DFT results

[PET-OMat-S+D3(BJ) (machine-learned potential)] silver zinc gallium selenide AgZn₂GaSe₄ in I-42m, tetragonal, -2.4% [110] uniaxial strain: lowest ω_opt(Γ) (< 0 if imaginary) = 32.59 cm⁻¹
[PET-OMat-S (machine-learned potential)] Pb2CdS3 in Immm (remark: without LO-TO splitting): highest phonon wavenumber at q = 0 (without LO–TO splitting) = 219 cm⁻¹
[r2SCAN] copper germanide Cu₅Ge in Cmmm, orthorhombic: square root of the per-axis mean-square displacement (MSD) of Cu at 298 K = 0.088 Å, square root of the per-axis mean-square displacement (MSD) of Ge at 298 K = 0.084 Å
[HSE06] M'-TaLuO₄ in P2/c, monoclinic, (010) plane strained biaxially by +1.5%: optical absorption threshold at 10 per micron = 6.116 eV, reflectance at 589 nm = 12.43 %, real part of the complex refractive index at 589 nm = 2.089, Im(ñ) at 589 nm = 0.000, real part of the complex refractive index at 193 nm = 3.013, Im(ñ) at 193 nm = 0.476
[r2SCAN] Ni-Ir-Pt compound Ni₂Ir₃Pt₃ in P4/mmm, tetragonal: shear elastic modulus = 141 GPa, Young's modulus of elasticity = 363 GPa
[r2SCAN+rVV10 with HSE06 band edges] MgWO₄(11-1) [P2/c]/CdSe(10-10) [P6₃mc] heterojunction: valence band offset ΔE_v (positive if lower in CdSe) = -2.66 eV, conduction band offset ΔE_c (positive if lower in CdSe) = 0.694 eV
[r2SCAN] Sc-Hf-Ru compound ScHfRu₂ in P4/mmm, tetragonal: DOS at the Fermi level (SOC included) = 0.41 per eV per atom, cohesive energy per atom with spin-orbit coupling (SOC) = 6.32 eV per atom
[r2SCAN+rVV10] SrAgBi in P63/mmc: nearest-neighbour bond length d(Ag–Bi) = 2.82 Å, nearest-neighbour bond length d(Sr–Ag) = 3.54 Å
[r2SCAN+U] 12R-FeNaCs₂F₆: square root of the per-axis mean-square displacement (MSD) of Cs at 0 K = 0.046 Å, square root of the per-axis mean-square displacement (MSD) of Na at 0 K = 0.063 Å, square root of the per-axis mean-square displacement (MSD) of Fe at 0 K = 0.043 Å, square root of the per-axis mean-square displacement (MSD) of F at 0 K = 0.070 Å
[PBEsol] hexagonal Gd₂O₂S (11-20), 7.6 Å thick: surface formation energy = 1.2 J/m²
[r2SCAN] Ta-Mn-Rh compound Ta₂MnRh₉ in P4/mmm, tetragonal: V/N = 14 Å³/atom
[r2SCAN+rVV10 with HSE06 band edges] AgInO₂(01-12) [R-3m] covered by HfRu(100) [Pm-3m] (remark: this method failed a lab check: a barrier's change between two metals on one substrate): barrier height Φ_Bn = -0.41 eV, barrier height Φ_Bp = 2.03 eV
[r2SCAN+rVV10 shifted to the HSE06 gap] NaICl₃ in C2/m, monoclinic: long-wavelength refractive index = 2.48, electronic part of the relative permittivity (ε_el) = 6.16, real part of the complex refractive index at 589 nm = 3.55, long-wavelength refractive-index anisotropy = 1.300, birefringence at 589 nm = 3.329, direct optical absorption onset E_onset at 1 μm⁻¹ = 2.06 eV
[vdW-DF2] Cs3SO4H in P-43m: compression modulus = 29 GPa
[r2SCAN] Au2CuAl in I-4m2: mean Au Bader volume = 20.7 Å3, mean Cu Bader volume = 12.0 Å3, mean Al Bader volume = 7.2 Å3
[r2SCAN shifted to the HSE06 gap] PbNb2O6 in R3: direct optical absorption onset E_onset at 1 μm⁻¹ = 4.44 eV, theoretical E_onset − E_g = 0.36 eV, direct optical absorption onset E_onset at 10 μm⁻¹ = 4.90 eV, α_direct at λ = 589 nm = 0.00 per μm, ideal PCE at 0.5 μm absorber thickness (direct transitions only) = 0.0 %
[Meep, on r2SCAN+U with the gap of HSE06] manganese chromium oxide Mn₃Cr₃O₈ in C2/m, monoclinic: wire-grid extinction ratio (ER) at λ = 365 nm = 0.9 dB, wire-grid polarizer transmittance at 365 nm = 94 %
[r2SCAN] calcium scandium sulfide CaSc₄S₆ in Cmcm, orthorhombic: interband imaginary permittivity ε″ at 0.5 eV = 8.5, interband imaginary permittivity ε″ at 0.75 eV = 7.5, interband imaginary permittivity ε″ at 1 eV = 8.2, interband imaginary permittivity ε″ at 1.25 eV = 8.4, interband imaginary permittivity ε″ at 1.5 eV = 3.4, interband imaginary permittivity ε″ at 2 eV = 1.1
[r2SCAN+SOC] PdLaGe₂Si in I4mm, tetragonal: V/N = 20 Å³/atom
[HISS] BaCaNi in P21/m: V/N = 36 Å³/atom
[r2SCAN+rVV10] C₂₀H₁₀Cl₂N₂O₂ in P-1, triclinic: theoretical smallest direct gap = 1.47 eV
[r2SCAN] Pt-Au-In compound Pt₄AuIn in P2₁/m, monoclinic: real part of the dielectric constant at a wavelength of 633 nm = -11, imaginary dielectric function ε_2(633 nm) = 21
[r2SCAN+U] barium yttrium uranium oxide Ba₂YUO₆ in I4/m, tetragonal (remark: One compound that might be among its lowest competing phases, Ba17U11O42 (from the Materials Project, space group P-1, with 70 atoms in its primitive cell), went uncalculated, so the energy above the hull may be too low): energy above the convex hull = 0.0 meV atom⁻¹
[r2SCAN+U] lanthanum copper ruthenium oxide La₂CuRuO₆ in P-1, triclinic: mean La Bader volume = 17.8 Å3, mean Cu Bader volume = 8.8 Å3, mean Ru Bader volume = 10.3 Å3, mean O Bader volume = 11.7 Å3